{"formula": "cadmium selenide (CdSe)", "sg": "P63mc", "case": "Se antisite on the Cd site (Se_Cd), site 2a at 0 0 0, in the growth that favours it most", "xc": "r²SCAN+rVV10 with HSE06 band edges", "remark": "further charges may be stable", "defect formation energy E^f for a mid-gap Fermi level [eV]": 1.50}
{"formula": "cubic K2NiFeC6N6", "xc": "r2SCAN", "nitrogen electric field gradient (EFG) asymmetry parameter": 0.00, "absolute value of eQV_zz/h at the nitrogen nucleus [MHz]": 2.67, "highest NQR transition frequency for N [MHz]": 2.01}
{"formula": "Bi2OS2", "sg": "P4/nmm", "case": "+2% biaxial strain in the (001) plane", "xc": "rVV10", "calculated lowest direct band-gap energy E_dir [eV]": 0.900, "observed": "Bi2OS2 (P4/nmm): optical gap = 0.99 eV (from a Tauc plot that assumes a direct transition, at an unstated temperature, by diffuse reflectance, on a powder)"}
{"formula": "Zn2Ag4La3", "sg": "C2/m", "xc": "r2SCAN", "formation energy per atom [eV atom⁻¹]": -0.33}
{"formula": "TiCr3Ag3S8", "sg": "Cm", "xc": "r2SCAN", "CBM effective mass [m0]": 1.50}
{"formula": "Ga5CuTe8", "sg": "C2", "xc": "r²SCAN+rVV10", "bulk modulus divided by modulus of rigidity": 1.64, "longitudinal speed of sound [km s⁻¹]": 3.48, "v_t [km s⁻¹]": 2.01, "Debye-averaged speed of sound [km s⁻¹]": 2.24, "Debye temperature [K]": 215, "minimum phonon thermal conductivity [W m⁻¹ K⁻¹]": 0.44}
{"formula": "MgNa2Si5O12", "sg": "P2/c", "case": "F replacing O (F_O), site 4g at 0.19 0.49 0.9", "xc": "HSE06", "(+/−) defect level above the top of the valence band [eV]": 5.74, "(+/−) defect level below the bottom of the conduction band [eV]": 1.26}
{"formula": "Fm-3m YSe(100) on P63/mmc MnSb(10-10)", "xc": "r²SCAN+rVV10", "ideal work of separation [J/m^2]": 1.06, "shortest nearest-neighbor distance across the interface [Å]": 3.05, "contact potential difference (CPD) [eV]": -1.77}
{"formula": "Pd3MnTi4", "sg": "P4/mmm", "xc": "r2SCAN", "main component V_zz of the EFG tensor at Mn [×10²¹ V/m²]": 3.48, "manganese electric field gradient (EFG) asymmetry parameter": 0.00, "absolute value of eQV_zz/h at the manganese nucleus [MHz]": 27.7, "highest NQR transition frequency for Mn [MHz]": 8.32}
{"formula": "CaGe2O5", "sg": "Pbam", "xc": "r2SCAN", "root-mean-square displacement of Ca along one axis at 0 K [Å]": 0.044, "root-mean-square displacement of Ge along one axis at 0 K [Å]": 0.033, "root-mean-square displacement of O along one axis at 0 K [Å]": 0.052}
{"formula": "RuCoW", "sg": "Imm2", "xc": "r2SCAN", "remark": "without LO-TO splitting", "top zone-centre optical mode [cm-1]": 231}
{"formula": "Ni14CoMn", "sg": "Amm2", "xc": "r2SCAN", "Mn local moment [μ_B]": 3.45, "Co local moment [μ_B]": 1.95}